Calculated properties

## Sn₈GeSi in I4̄
PET-OMAD-S (machine-learned potential) results
lowest zone-center optical phonon frequency (negative if imaginary): 46.45 cm-1

## ScY₃S₆ in P2₁/m
DFT (r2SCAN) results
elastic shear modulus: 39.6 GPa
E: 102 GPa
Poisson ratio: 0.29
density: 3.77 g/cc
K: 80.0 GPa
universal elastic anisotropy (AU): 0.20

## Sn₃Rh₄ScSr₂ in P4̄m2
DFT (r2SCAN) results
unscreened plasma energy of the conduction electrons: 3.07 eV
lowest bare plasma energy over all polarisations: 2.47 eV
energy of the lowest-lying plasmon: 12.76 eV
opaque-surface solar absorptance α_sol: 46 %
T_vis of a 10 nm film: 29 %
width of the hyperbolic frequency range: 0.00 eV

## α-Zr
DFT (r2SCAN) results
root-mean-square displacement of Zr along one axis at 298 K: 0.087 Å

## Ge₂TeS₃ in C2, +0.5% uniaxial strain along [010]
hybrid DFT (HSE06) results
theoretical minimum vertical band gap: 2.789 eV
median photon energy of the optical transitions: 6.155 eV

## perovskite IrCaO₃
DFT (r2SCAN) results
magnetization: 0.20 T
spin polarization ratio at the Fermi level: -82 %
expt.: IrCaO3 (Cmcm): saturation moment per atom 0.008 μB (polycrystal, 5 K, SQUID magnetometry)

## AuRb₂Br in Cmcm, on the lattice of Rb2AuCl
CAM-B3LYP results
remark: without LO-TO splitting
highest optical phonon frequency at Γ: 114 cm-1

## GaMo₂B₂ in Pmmn
DFT (r2SCAN) results
formation energy: -0.40 eV/atom

## (112̄0) GaInAsP surface in R3m
DFT (r2SCAN) results
surface ionization potential: 5.29 eV

## ZnMg₅Te₆ in P3̄1m, +2% uniaxial strain along [0001]
DFT (r2SCAN) results
lowest zone-center optical phonon frequency (negative if imaginary): 32.48 cm-1

## Pd₄SrP₂ in P4₂/mnm
DFT (r2SCAN) results
strontium electric field gradient (Vzz): -3.58 ×10²¹ V/m²
Sr-site field-gradient asymmetry parameter: 0.67
magnitude of CQ(Sr): 26.4 MHz
highest Sr NQR frequency: 4.24 MHz
phosphorus electric field gradient (Vzz): -4.33 ×10²¹ V/m²
P-site field-gradient asymmetry parameter: 0.60

## MgHfO3 in R3c, at 300 K
DFT (r2SCAN) results
percentage ratio of third-order to harmonic forces under classical thermal sampling: 14
% of heat-carrying phonon scattering from 4ph processes: 4
percentage contribution of tunneling to thermal conductivity: 2

## RhIrMnTa in Pmmm
HSEsol results
remark: doubtful: it relaxed to a cell whose proportions differ from the given one's by over 8%
density of states within about 0.4 eV of the Fermi energy: 0.320 states/eV per atom
spin polarization ratio near the Fermi energy: -68.73 %
ω_max(Γ) of the simulation cell: 264.7 cm-1
largest atomic spin magnetic moment: 4.070 Bohr magnetons
energy of mixing ΔE_mix (reference states: TaMnIr₂ and TaMnRh₂, both in space group P4/mmm): -5.413 meV/atom

## W4Fe3 in P6/mmm
DFT (r2SCAN) results
real part of the dielectric function at 633 nm: -6.3
Im(ε) at 633 nm: 31

## CoMoP₂ in Pnma
DFT (r2SCAN) results
molybdenum electric field gradient (Vzz): 3.58 ×10²¹ V/m²
Mo-site field-gradient asymmetry parameter: 1
magnitude of CQ(Mo): 1.90 MHz
highest Mo NQR frequency: 0.503 MHz
cobalt electric field gradient (Vzz): -1.57 ×10²¹ V/m²
Co-site field-gradient asymmetry parameter: 0.48

## C₁₄H₉BrN₂O₂ in P2₁
r2SCAN+rVV10 results
electron effective mass along b: 11 m0
electron m* at 19° relative to the c axis: 16 m0

## NaCl-type LiI
DFT (r2SCAN) results
elastic shear modulus: 14 GPa
E: 34 GPa
expt.: shear modulus 10.89 GPa (rock salt, single crystal, 295 K, Hill average of single-crystal constants, ultrasonic pulse), Young's modulus 27.45 GPa (NaCl structure, polycrystal, 298 K, Voigt-Reuss-Hill average of single-crystal constants, from single-crystal elastic constants)

## ZrIrPdAl in F-43m
rev-vdW-DF2 results
density of states within about 0.2 eV of the Fermi energy: 0.565 states/eV per atom
avg. Fermi velocity vF: 4.447 10⁵ m/s

## Cu₆La₂Ba in P6/mmm
DFT (r2SCAN) results
magnitude of CQ(La): 22.4 MHz
highest La NQR frequency: 4.80 MHz
copper electric field gradient (Vzz): 5.38 ×10²¹ V/m²
Cu-site field-gradient asymmetry parameter: 0.44
magnitude of CQ(Cu): 28.6 MHz
highest Cu NQR frequency: 14.8 MHz

## Zr₅CSb₃ in P6₃/mcm
DFT (r2SCAN) results
root-mean-square displacement of Zr along one axis at 298 K: 0.072 Å
root-mean-square displacement of C along one axis at 298 K: 0.076 Å
root-mean-square displacement of Sb along one axis at 298 K: 0.070 Å

## chlorargyrite (AgCl)
optB88-vdW results
isotropic shear modulus: 8.23 GPa
isotropic Young's modulus: 23.4 GPa
isotropic Poisson ratio ν: 0.420
C11: 68.7 GPa
C12: 39.0 GPa
C13: 39.0 GPa
expt.: shear modulus 8.1 GPa (rock salt, 300 K, Hill average of single-crystal constants, ultrasonic pulse), Young's modulus 20 GPa, Poisson's ratio 0.41 (cerargyrite), C11 60.1 GPa (single crystal, 293 K, ultrasonic), C12 36 GPa (single crystal, 298 K)

## SrLaMg2Rh in P4/mmm
DFT (r2SCAN) results
λ_dip (reflectance): 450 nm
R_min at the reflectivity dip: 41 %

## CdPb₄S₂Se₃ in R3̄m, on the lattice of Pb4MgS2Se3
DFT (r2SCAN) results
bulk elastic modulus: 61 GPa

## HoSrLiSe₃ in C2/m
r2SCAN+rVV10 results
lithium electric field gradient (Vzz): -0.11 ×10²¹ V/m²
Li-site field-gradient asymmetry parameter: 0.36
magnitude of CQ(Li): 0.106 MHz
highest Li NQR frequency: 0.054 MHz
strontium electric field gradient (Vzz): 3.07 ×10²¹ V/m²
Sr-site field-gradient asymmetry parameter: 0.03

## AlAuNi₂ in P4/mmm
DFT (r2SCAN) results
bulk elastic modulus: 190 GPa

## Ti₃GeO₈ in C222
a search for surface states (r2SCAN) results
remark: may differ on a face or cut of like energy
theoretical surface electronic gap from a semilocal exchange-correlation functional: 2.62 eV

## KMgMnCl6 in C2/c, at 300 K
r2SCAN+U+rVV10 results
percentage ratio of third-order to harmonic forces under classical thermal sampling: 23
% of heat-carrying phonon scattering from 4ph processes: 15
percentage contribution of tunneling to thermal conductivity: 36

## AlMnY in Pnma
DFT (r2SCAN) results
yttrium electric field gradient (Vzz): -2.62 ×10²¹ V/m²
Y-site field-gradient asymmetry parameter: 0.41
manganese electric field gradient (Vzz): 2.04 ×10²¹ V/m²
Mn-site field-gradient asymmetry parameter: 0.22
magnitude of CQ(Mn): 16.3 MHz
highest Mn NQR frequency: 4.84 MHz

## Lu in P63/mmc, +3% biaxial strain in the (11-20) plane, other dimensions held
DFT-PBEsol results
intrinsic resistivity at 300 K: 44.2 μΩ·cm
expt.: unstrained Lu (P63/mmc): resistivity 58.2 μΩ cm (polycrystal, 295 K, handbook value)

## GaIn₂La₆Ge in F222
r2SCAN+SOC results
formation energy: -0.64 eV/atom

## InScAg₂O₄ in P3̄m1, Ag on the In site (AgIn)
hybrid DFT (HSE06) results
donor level (+/0) above Ev: 0.03 eV
donor ionization energy (+/0): 2.15 eV
acceptor ionization energy (0/−): 1.14 eV
acceptor level (0/−) below Ec: 1.04 eV

## LaCa₂NaS₄ in P2/m
r2SCAN shifted to the HSE06 gap results
long-wavelength refractive index: 2.20
high-frequency dielectric constant ε∞: 4.82
optical constant n at 589 nm: 2.30
long-wavelength birefringence: 0.070
birefringence at a wavelength of 589 nm: 0.083
energy at which direct absorption first reaches 1 per micrometre: 3.50 eV